Calculated properties

Ruddlesden-Popper K₃Cu₂F₇ by hybrid DFT (HSE06) → theoretical direct gap E_g^dir 3.53 eV
skutterudite Sn3Ir2Se3 [R-3] by hybrid DFT (HSE06) → theoretical direct gap E_g^dir 1.13 eV, theoretical band gap in the presence of spin-orbit coupling 1.16 eV
BaSrGeS₄ [P2₁/m, no. 11] by hybrid DFT (HSE06) → theoretical direct gap E_g^dir 3.62 eV, theoretical band gap in the presence of spin-orbit coupling 3.53 eV
Sr₅Bi₃Br [P6₃/mcm, no. 193] by r2SCAN+rVV10 → theoretical direct gap E_g^dir 0.20 eV, theoretical band gap in the presence of spin-orbit coupling 0.00 eV
ordered inverse spinel Mg₂MnO₄ by hybrid DFT (HSE06) → theoretical direct gap E_g^dir 4.09 eV
KNa₂NpCl₆ [R3, no. 146] by hybrid DFT (HSE06) → theoretical direct gap E_g^dir 3.85 eV
Ca₂Sb₂O₆(O₂) [P1̄, no. 2] by hybrid DFT (HSE06) → theoretical direct gap E_g^dir 4.54 eV, theoretical band gap in the presence of spin-orbit coupling 4.54 eV, theoretical spin-orbit-corrected direct band-gap energy 4.54 eV
ordered CdSe₀.₅S₀.₅ [P3m1, no. 156] by hybrid DFT (HSE06) → theoretical direct gap E_g^dir 1.73 eV, theoretical band gap in the presence of spin-orbit coupling 1.63 eV
As₂TeSe₂ [C2/m, no. 12] by hybrid DFT (HSE06) → theoretical direct gap E_g^dir 1.13 eV
gamma-NaAsSe₂ by hybrid DFT (HSE06) → theoretical direct gap E_g^dir 1.80 eV, theoretical band gap in the presence of spin-orbit coupling 1.76 eV [measured: band gap = 1.87 eV (gamma, monoclinic Pc, powder, 300 K, diffuse reflectance), band gap = 1.75 eV (powder, optical absorption edge)]
BaLaCuTe3 [Pnma] by hybrid DFT (HSE06) → theoretical direct gap E_g^dir 1.41 eV, theoretical band gap in the presence of spin-orbit coupling 1.17 eV
SrLa2Co3O9 [P-1] by hybrid DFT (HSE06) → theoretical direct gap E_g^dir 1.52 eV
AgCoF₅ [C2/c, no. 15] by hybrid DFT (HSE06) → theoretical direct gap E_g^dir 2.91 eV
Ba₅Nd₈Mn₄O₂₁ [I4/m, no. 87] by hybrid DFT (HSE06) (remark: 4f levels left out) → theoretical direct gap E_g^dir 3.08 eV
GaRhF₆ [C2/m, no. 12] by hybrid DFT (HSE06) → theoretical direct gap E_g^dir 4.20 eV, theoretical band gap in the presence of spin-orbit coupling 4.10 eV
monoclinic sodium metathioantimonite by rev-vdW-DF2 → theoretical direct gap E_g^dir 0.80 eV [measured: NaSbS2 (alloy, Fm-3m): smallest direct gap = 2.0 eV (film, optical absorption)]
RhRuTaO₆ [P4₂nm, no. 102] by hybrid DFT (HSE06) → theoretical direct gap E_g^dir 1.86 eV
KAgSc2V4O14 [Pc] by hybrid DFT (HSE06) → theoretical direct gap E_g^dir 4.48 eV, density 3.04 g/cc, signed distance to the hull of all other phases (positive above) 6 meV per atom
KLiPO₃F·H₂O [P2₁/c, no. 14] by hybrid DFT (HSE06) → theoretical direct gap E_g^dir 7.00 eV, theoretical band gap in the presence of spin-orbit coupling 7.00 eV
Ag₂HgSnTe₄ [I4̄2m, no. 121] by hybrid DFT (HSE06) → theoretical direct gap E_g^dir 0.27 eV, theoretical band gap in the presence of spin-orbit coupling 0.00 eV
Mg₂Si₅O₁₂ [I222, no. 23] by hybrid DFT (HSE06) → theoretical direct gap E_g^dir 7.14 eV
Mg₂ZnWO₆ [R3, no. 146] by hybrid DFT (HSE06) → theoretical direct gap E_g^dir 4.66 eV, theoretical band gap in the presence of spin-orbit coupling 4.43 eV, theoretical spin-orbit-corrected direct band-gap energy 4.56 eV
K₄TlPu₃O₁₂ [Fmmm, no. 69] by DFT (r2SCAN) → theoretical direct gap E_g^dir 0.70 eV, theoretical band gap in the presence of spin-orbit coupling 0.47 eV
CsRuH2F8 [C2/m] by hybrid DFT (HSE06) → theoretical direct gap E_g^dir 3.77 eV
Sr₂Mn(CO₃)F₅ [P2₁/c, no. 14] by hybrid DFT (HSE06) → theoretical direct gap E_g^dir 3.44 eV
RbTlSiS₃ [C2/m, no. 12] by hybrid DFT (HSE06) → theoretical direct gap E_g^dir 3.50 eV, theoretical band gap in the presence of spin-orbit coupling 3.06 eV, theoretical spin-orbit-corrected direct band-gap energy 3.31 eV
K₂TaCl₄F₂ [C2/m, no. 12] by hybrid DFT (HSE06) → theoretical direct gap E_g^dir 2.49 eV
Bi12GeO20 [I23] by r2SCANh → theoretical direct gap E_g^dir 4.00 eV, theoretical band gap in the presence of spin-orbit coupling 3.31 eV, density 9.16 g/cc, signed distance to the hull of all other phases (positive above) -17 meV per atom [measured: band gap = 3.25 eV (photoconductivity), density = 9.2 g/cm³ (cubic, single crystal)]
Sr₂Pb₂CuFeO₆ [Pnc2, no. 30] by hybrid DFT (HSE06) → theoretical direct gap E_g^dir 2.75 eV, theoretical band gap in the presence of spin-orbit coupling 2.21 eV
SrTmInO₄ [Pmc2₁, no. 26] by hybrid DFT (HSE06) (remark: 4f levels left out) → theoretical direct gap E_g^dir 4.60 eV, theoretical band gap in the presence of spin-orbit coupling 4.50 eV
Ag₃PbGe₄P₆ [Fmm2, no. 42] by hybrid DFT (HSE06) → theoretical direct gap E_g^dir 0.96 eV
Ba2HfSnO6 [P4/mmm] by hybrid DFT (HSE06) → theoretical direct gap E_g^dir 3.57 eV, theoretical band gap in the presence of spin-orbit coupling 3.35 eV